formula & symmetry & system & functional & remark & result & experiment \\
\hline
magnesium gallium selenide & P-42m, tetragonal & - & DFT-r2SCAN & - & computed bandgap 1.7 eV & MgGa2Se4 (defect chalcopyrite-like, tetragonal, I-4): band gap = 2.96 eV (powder, 300 K, UV-Vis-NIR diffuse reflectance) \\
CsLi2RhCl6 (cesium lithium rhodium chloride) & R-3, rhombohedral & at 6 GPa & HSE06+BSE & - & energy of the lowest optically active exciton 3.124 eV & - \\
AgNiF3 & Cmcm & - & r2SCAN+U & - & formation energy -1.9 eV/atom & - \\
Zr-Nb-Al compound ZrNbAl4 & F-43m, cubic & - & DFT-r2SCAN & - & Al–Al nearest-neighbor distance 2.60 Å; first-neighbor distance r(Nb–Al) 3.05 Å; first-neighbor distance r(Zr–Al) 3.05 Å & - \\
Ti-Nb-Rh compound Ti6NbRh5 & Immm, orthorhombic & - & PBEsol+DMFT at 600 K with a fixed double counting, paramagnetic & - & DMFT gap in the paramagnetic phase 0.0 eV; DMFT mass enhancement 1.20; Sommerfeld coefficient γ per formula unit from DMFT 20.6 mJ/(mol K²); highest DMFT-calculated instantaneous local moment along the quantization axis 1.73 Bohr magnetons; DMFT long-time local moment along one axis in the paramagnetic state, maximum over sites 0.10 Bohr magnetons & - \\
Sc-Mg-Sn compound ScMgSn2 & P4/mmm, tetragonal & - & DFT-r2SCAN & - & Vzz(Sc) -0.04 ×10²¹ V/m²; Vzz(Mg) 0.64 ×10²¹ V/m²; EFG asymmetry parameter η at the Mg site 0.00; size of the Mg NMR quadrupolar coupling CQ 3.10 MHz; highest nuclear quadrupole resonance frequency of magnesium 0.929 MHz; Vzz(Sn) -16.0 ×10²¹ V/m² & - \\
C12H10CdN2O8 & P2/c, monoclinic & - & r2SCAN+rVV10 & - & n-type DOS effective mass 5.1 m_0; NC (300 K) 2.9e+20 cm^-3; spacing of the two lowest CBs 0.17 eV; effective mass (holes) 6.2 m_0; effective hole mass for density of states calculations 6.5 m_0; valence band effective density of states Nv at room temperature 4.1e+20 cm^-3 & - \\
Na3GaF6 & P21/c & (10-1) surface, ending in F over F, from the bulk band edges & DFT-HSE06 & - & surface ionisation energy 10.0 eV & - \\
C12H17NS2 & P21, monoclinic & - & r2SCAN+rVV10 & - & electron effective mass 4.00 m_0 & - \\
Tl3Zn2VF9 (thallium zinc vanadium fluoride) & P-3m1, trigonal & - & r2SCAN + spin-orbit coupling & - & vanadium orbital moment m_orb for S ∥ c -0.021 Bohr magnetons; V orbital moment for magnetization along the a axis -0.022 Bohr magnetons & - \\
La2Te (lanthanum telluride) & I4/mmm, tetragonal & (101) face, outermost layer half a layer of La, subsurface La and Te & r2SCAN+rVV10 & - & specific surface energy 1.0 J m-2 & - \\
V4Cr2Ga3N3 (vanadium chromium gallium nitride) & C2/c, monoclinic & - & DFT-r2SCAN & - & ρλ figure of merit along the worst transport axis 32.4 ×10⁻¹⁶ Ω m²; current spin polarization -18 % & - \\
Au2CdSiTe4 & I-42m & - & DFT-PBEsol & - & cell volume per atom 30 Å³ per atom & - \\
V-Ru compound V2Ru3 & I4/mmm, tetragonal & - & DFT-r2SCAN & - & lowest optical-branch frequency at the BZ center (negative for an imaginary mode) 93.52 1/cm & - \\
Rb2AgVS4 (rubidium silver vanadium sulfide) & Fddd, orthorhombic & lattice parameters and atomic positions from r2SCAN+rVV10 & DD-r2SCANH with spin-orbit coupling & - & computed smallest valence-to-conduction band separation at the same k-point 3.25 eV & - \\
Ra3Mn2RuO9 (radium manganese ruthenium oxide) & R3m, rhombohedral & - & r2SCAN+U & - & electron effective mass in the ab plane 32 m_0 & - \\
La2PtSe (lanthanum platinum selenide) & R-3m, rhombohedral & - & r2SCAN+rVV10 & - & partial DOS of La 5d states at EF per eV and La atom 0.61; partial DOS of La 4f states at EF per eV and La atom 0.068; partial DOS of Pt 5d states at EF per eV and Pt atom 0.050; partial DOS of Se 4p states at EF per eV and Se atom 0.061 & - \\
Na3MgHP2O8 & P-1 & holes & HSE06 + spin-orbit coupling & - & maximum S²σ/τ at room temperature 15 ×10¹⁰ W/(m K² s); maximum S²σ/τ at 600 K 28 ×10¹⁰ W/(m K² s); maximum S²σ/τ at 900 K 32 ×10¹⁰ W/(m K² s) & - \\
Ta-Mo-Cr compound TaMo2Cr & P4mm, tetragonal & - & DFT-r2SCAN & - & plasma energy ħω_p 5.70 eV; root-mean-square Fermi velocity 6.58 ×10⁵ m/s; figure of merit ρ0λ 10.7 ×10⁻¹⁶ Ω m²; minimum plasma frequency 5.19 eV; maximum Drude plasma frequency 5.94 eV; resistivity–mean free path product along the best axis 9.92 ×10⁻¹⁶ Ω m² & - \\
Tl3YSc2Te6 (thallium yttrium scandium telluride) & C2/m, monoclinic & - & r2SCAN+rVV10 & - & average Tl Bader charge 0.49 e; average Y Bader charge 1.84 e; average Sc Bader charge 1.70 e; average Te Bader charge -1.12 e & - \\
Cu2HgO2 & P41212 & temperature: 600, bands: hse06, carriers: holes, doping: 19 & strained cells' levels (r2SCAN, without spin-orbit coupling) & - & DP constant for holes 1.4 eV & - \\
SrCaMgF6 (strontium calcium magnesium fluoride) & P-31c, trigonal & - & r2SCAN shifted to the HSE06 gap & - & ordinary index no at 589 nm (E ⊥ c) 1.41; refractive index for 589 nm light polarised parallel to the c-axis 1.39 & - \\
C & Fd-3m & N on C's site next to S on C's site & DFT-r2SCAN & N_C–S_C(-1) has rearranged away from the named sites & ε(+/-) − Ev 3.48 eV & - \\
BaPt2Si2 (barium platinum silicide) & Fddd, orthorhombic & - & DFT-r2SCAN & - & computed bandgap 0.0 eV & - \\
NaV(SO4)2 & C2/m & at 300 K & r2SCAN+U & - & isochoric volumetric heat capacity 2.20 MJ/(m³ K) & - \\
Ba-Ca-Pt compound Ba2Ca6Pt & Fm-3m, cubic & - & DFT-r2SCAN & - & average Bader volume of Ba 44.6 Å3; average Bader volume of Ca 39.5 Å3; average Bader volume of Pt 66.8 Å3 & - \\
Hf3BN2 & Immm, orthorhombic & - & DFT-r2SCAN & - & average vibrational frequency of the hafnium atoms 147 1/cm; average vibrational frequency of the boron atoms 635 1/cm; average vibrational frequency of the nitrogen atoms 471 1/cm & - \\
La6As2PS3 & C2/m, monoclinic & - & r2SCAN+rVV10 & - & bare Drude plasma energy 4.00 eV; lowest of the three principal unscreened plasma energies 3.83 eV; lowest plasmon excitation energy 1.53 eV; energy width of the transparent range above the plasmon 0.47 eV; solar absorptance of an opaque sample 56 %; T_lum (film thickness 10 nm) 68 % & - \\
AgGaTe2 & R-3m & - & DFT-PBEsol & - & cell volume per atom 24 Å³ per atom & AgGaTe2 (I-42d): volume = 29.51 Å³/atom (diffraction) \\
ZnAlAsS & R3m, rhombohedral & - & DFT-r2SCAN & - & no 2.604; refractive index for polarisation parallel to the c-axis 2.590 & - \\
MnGaO3 (manganese gallium oxide) & Cmcm, orthorhombic & - & DFT-HSE06 & - & computed smallest valence-to-conduction band separation at the same k-point 3.02 eV & - \\
Rb3Dy2TmO6 (rubidium dysprosium thulium oxide) & C2/m, monoclinic & - & DFT-r2SCAN & - & first-neighbor distance r(Tm–O) 2.27 Å; first-neighbor distance r(Dy–O) 2.31 Å; first-neighbor distance r(Rb–O) 2.90 Å & - \\